DFT results

| crystal | space group | functional | result | experiment |
|---|---|---|---|---|
| O6Sr3W | #14 | r2SCAN, harmonic | lowest Γ-point optical phonon frequency (r2SCAN, negative if imaginary) 70 cm⁻¹; highest zone-centre mode frequency from r²SCAN, neglecting LO–TO splitting 798 cm⁻¹; lowest phonon frequency at cell-doubling wave vectors from r2SCAN (negative values denote imaginary modes) 10 cm⁻¹; frequency of the most unstable phonon mode from r2SCAN (negative, or 0 if all modes are stable) 0 cm⁻¹; phonon cutoff frequency from r2SCAN 800 cm⁻¹; average phonon frequency ⟨ω⟩ calculated with r2SCAN 300 cm⁻¹ | - |
| Heusler Pd2TiAl | Fm-3m | r2SCAN, harmonic | lowest Γ-point optical phonon frequency (r2SCAN, negative if imaginary) 71 cm⁻¹; highest zone-centre mode frequency from r²SCAN, neglecting LO–TO splitting 272 cm⁻¹; lowest phonon frequency at cell-doubling wave vectors from r2SCAN (negative values denote imaginary modes) 43 cm⁻¹; frequency of the most unstable phonon mode from r2SCAN (negative, or 0 if all modes are stable) -29 cm⁻¹; phonon cutoff frequency from r2SCAN 309 cm⁻¹ | - |
| AlO3Rb3 | #12 | r2SCAN, harmonic | lowest Γ-point optical phonon frequency (r2SCAN, negative if imaginary) 45 cm⁻¹; highest zone-centre mode frequency from r²SCAN, neglecting LO–TO splitting 743 cm⁻¹; lowest phonon frequency at cell-doubling wave vectors from r2SCAN (negative values denote imaginary modes) -9 cm⁻¹; phonon cutoff frequency from r2SCAN 784 cm⁻¹ | - |
| ScH2Br | P21/c | r2SCAN+rVV10, harmonic | lowest Γ-point optical phonon frequency (r2SCAN, negative if imaginary) 53 cm⁻¹; highest zone-centre mode frequency from r²SCAN, neglecting LO–TO splitting 1473 cm⁻¹; lowest phonon frequency at cell-doubling wave vectors from r2SCAN (negative values denote imaginary modes) 17 cm⁻¹; frequency of the most unstable phonon mode from r2SCAN (negative, or 0 if all modes are stable) 0 cm⁻¹; phonon cutoff frequency from r2SCAN 1473 cm⁻¹; average phonon frequency ⟨ω⟩ calculated with r2SCAN 645 cm⁻¹ | - |
| ZrNiZn5 | P4/mmm | r2SCAN, harmonic | lowest Γ-point optical phonon frequency (r2SCAN, negative if imaginary) 71 cm⁻¹; highest zone-centre mode frequency from r²SCAN, neglecting LO–TO splitting 269 cm⁻¹; lowest phonon frequency at cell-doubling wave vectors from r2SCAN (negative values denote imaginary modes) -94 cm⁻¹; frequency of the most unstable phonon mode from r2SCAN (negative, or 0 if all modes are stable) -94 cm⁻¹; phonon cutoff frequency from r2SCAN 269 cm⁻¹ | - |
| TaP | P-6m2 | r2SCAN, harmonic | lowest Γ-point optical phonon frequency (r2SCAN, negative if imaginary) 325 cm⁻¹; highest zone-centre mode frequency from r²SCAN, neglecting LO–TO splitting 367 cm⁻¹; lowest phonon frequency at cell-doubling wave vectors from r2SCAN (negative values denote imaginary modes) 108 cm⁻¹; frequency of the most unstable phonon mode from r2SCAN (negative, or 0 if all modes are stable) 0 cm⁻¹; phonon cutoff frequency from r2SCAN 410 cm⁻¹; average phonon frequency ⟨ω⟩ calculated with r2SCAN 257 cm⁻¹ | TaP (I41md): highest zone-centre phonon = 411 cm⁻¹ (single crystal, Raman at room temperature) |
| berlinite (AlO4P) | - | r2SCAN, harmonic | lowest Γ-point optical phonon frequency (r2SCAN, negative if imaginary) 50 cm⁻¹; highest zone-centre mode frequency from r²SCAN, neglecting LO–TO splitting 1229 cm⁻¹; lowest phonon frequency at cell-doubling wave vectors from r2SCAN (negative values denote imaginary modes) 43 cm⁻¹; frequency of the most unstable phonon mode from r2SCAN (negative, or 0 if all modes are stable) 0 cm⁻¹; phonon cutoff frequency from r2SCAN 1245 cm⁻¹; average phonon frequency ⟨ω⟩ calculated with r2SCAN 551 cm⁻¹ | - |
| Zn3Sn2P4Te | I-4m2 | r2SCAN+rVV10, harmonic | lowest Γ-point optical phonon frequency (r2SCAN, negative if imaginary) 51 cm⁻¹; highest zone-centre mode frequency from r²SCAN, neglecting LO–TO splitting 356 cm⁻¹; lowest phonon frequency at cell-doubling wave vectors from r2SCAN (negative values denote imaginary modes) 32 cm⁻¹; frequency of the most unstable phonon mode from r2SCAN (negative, or 0 if all modes are stable) 0 cm⁻¹; phonon cutoff frequency from r2SCAN 357 cm⁻¹; average phonon frequency ⟨ω⟩ calculated with r2SCAN 202 cm⁻¹ | - |